compound & symmetry & case & functional & remark & result & experiment \\
\hline
Cr2 S3 & P21/m, No. 11 & at 300 K & DFT (r2SCAN) & - & median free path (heat carriers) 65 nm; median speed (heat carriers) 3.1 km/s; median lifetime (heat carriers) 18 ps & - \\
shandite-type Pd3Pb2S2 & - & - & r2SCAN with spin–orbit coupling & The undoped crystal's own electrons and holes change the coefficient by 10 μV/K or more up to 10²¹ per cm³ at 300 K, up to 10²¹ at 600 K and up to 10²¹ at 900 K, and the second set's often at heavier doping and lower temperature too. Those values, of which some even have their sign reversed, hang on the overlap, and on giving electrons and holes the same relaxation time. r2SCAN can close a real gap & undoped conductivity over relaxation time (300 K) 61 ×10¹⁸ per Ω m s; undoped conductivity over relaxation time (600 K) 77 ×10¹⁸ per Ω m s; undoped conductivity over relaxation time (900 K) 93 ×10¹⁸ per Ω m s & - \\
melt-quenched amorphous 53.8SiO2·17Al2O3·29.2ZrO2 & - & - & r2SCAN+rVV10 & a learned potential made the glass & density 3.359 g/cm³; Young's modulus 96.337 GPa; mean coordination of the cations 4.625; mean bond length 1.834 Å; formation energy -3.168 eV/atom & - \\
MgO2H2(0001)/MgCl2(0001) interface & - & - & r2SCAN+rVV10 & - & work of separation 0.190 J/m²; shortest distance across 2.41 Å; interface dipole 0.0332 eV & - \\
K4P2S6·4H2O & P21/c, No. 14 & (011) surface plane, top layer H, then O, from the bulk band edges & hybrid DFT (HSE06) & - & surface electron affinity 0.86 eV & - \\
Ba2 Ca1 Cr1 O6 & P21/m, No. 11 & - & r2SCAN+U & - & theoretical band gap 0.52 eV & - \\
Al3 Nb1 Rh2 & P4/mmm, No. 123 & +2% biaxial strain in the (001) plane & DFT (r2SCAN) & - & lattice constant a 3.008 Å; lattice constant c 9.703 Å; density 7.182 g/cm³; mean distance to the nearest neighbour 2.625 Å; shortest distance from Al to its first shell of neighbours 2.574 Å; longest distance from Al to its first shell of neighbours 3.008 Å & - \\
Gd3BiO3(100) on a Sr2ZnN2(001) substrate & - & - & r2SCAN+rVV10 with HSE06 band edges & 4f levels left out & valence offset (film less substrate) 2.10 eV; conduction offset (film less substrate) 1.11 eV & - \\
Mg1 O4 W1 & P2/c, No. 13 & - & DFT (r2SCAN) & - & mean longitudinal polar phonon 83 meV & - \\
Cd2 P1 Sb3 Sn2 & C2, No. 5 & - & hybrid DFT (HSE06) & - & theoretical band gap 0.28 eV & - \\
Al2 Mg1 O6 Sn1 & P-3m1, No. 164 & - & SCAN+rVV10 & - & theoretical band gap 0.42 eV & - \\
rock-salt CaTe & Fm-3m & - & hybrid DFT (HSE06) & - & theoretical least direct gap 3.53 eV; theoretical band gap with spin-orbit coupling 2.03 eV & optical gap = 4.1 eV \\
Cs1 Li1 Mn1 Te2 & I-4m2, No. 119 & - & r2SCAN+rVV10 & - & electron density of states mass 2.5 m_e; effective density of conduction states at 300 K 1e+20 per cm³; distance to the next conduction band of its spin 0.00 eV; hole mass 0.87 m_e; hole density of states mass 0.90 m_e; effective density of valence states at 300 K 2.1e+19 per cm³ & - \\
H4 N1 Na1 S1 & R-3m, No. 166 & - & r2SCAN+rVV10 shifted to the HSE06 gap & - & refractive index at 589 nm (across c) 1.82; refractive index at 589 nm (along c) 1.83 & - \\
Ag1 Mn2 Ti3 & P4/mmm, No. 123 & - & DFT (r2SCAN) & - & field gradient Vzz (Mn) 2.43 ×10²¹ V/m²; field gradient's asymmetry (Mn) 0.00; quadrupole coupling size (Mn) 19.4 MHz; highest NQR line (Mn) 5.81 MHz; field gradient Vzz (Ag) -7.83 ×10²¹ V/m²; field gradient's asymmetry (Ag) 0.00 & - \\
HfW2(110)/Cs2ZrCl6(110) contact & - & - & r2SCAN+rVV10 with HSE06 band edges & this method failed a lab check: a barrier's change between two metals on one substrate & electron barrier 0.403 eV; hole barrier 4.52 eV & - \\